formula	symmetry	case	method	remark	result	measured
tetragonal MgAgP	P4/nmm	-	DFT-PBEsol	-	calculated Eg 0.00 eV	-
In2SnBi2	C2/m	-	r2SCAN+rVV10	-	bulk modulus B0 46 GPa	-
NaNb10O18	P21/c	-	r2SCAN shifted to the HSE06 gap	-	refractive index n for 589 nm light polarised almost normal to the a–b plane 3.19; n (λ = 589 nm, E at 9° to a) 3.60; index of refraction along b at a wavelength of 589 nm 3.33	-
non-crystalline Sn0.73In0.27O1.865	-	-	r2SCAN+rVV10	a learned potential made the glass; this method failed its lab check; its conductivities tend to be low	AF thermal conductivity at 600 K 0.951 W/(m K)	-
Sr7Os4O19	C2/m	at 600 K	DFT-r2SCAN	-	phonon frequency below which 50% of the heat is carried for a grain size of 100 nm 54 cm^-1; phonon frequency below which 90% of the heat is carried for a grain size of 100 nm 268 cm^-1	-
body-centered cubic sodium (110) on a cubic gallium arsenide (110) substrate	-	-	r2SCAN+rVV10	-	minimum atom–atom distance between film and substrate 2.86 angstrom; interfacial dipole energy -1.87 eV	-
Mg4TeO3	P63mc	-	DFT-r2SCAN	-	density 3.545 g/cm^3; mean nearest-neighbour distance 2.098 angstrom; length of lattice vector a 7.253 angstrom; cell parameter along the c axis 5.610 angstrom; average distance from Te to its 4 nearest neighbors 2.650 angstrom; average distance from O to its 4 nearest neighbors 2.065 angstrom	-
rutile-type NiF2	-	-	r2SCAN+U	-	bulk-to-shear modulus ratio 2.82; longitudinal elastic wave velocity (vl) 6.17 km s⁻¹; shear wave velocity 3.03 km s⁻¹; Debye-averaged speed of sound 3.40 km s⁻¹; TD 453 K; κ_min 1.4 W/(m K)	longitudinal speed of sound 6.147 km/s (rutile, 300 K, isotropic Hill average from single-crystal elastic constants, ultrasonic pulse), transverse speed of sound 3.088 km/s (rutile, 300 K, isotropic Hill average from single-crystal elastic constants, ultrasonic pulse), Debye temperature 459 K (single crystal, from elastic constants)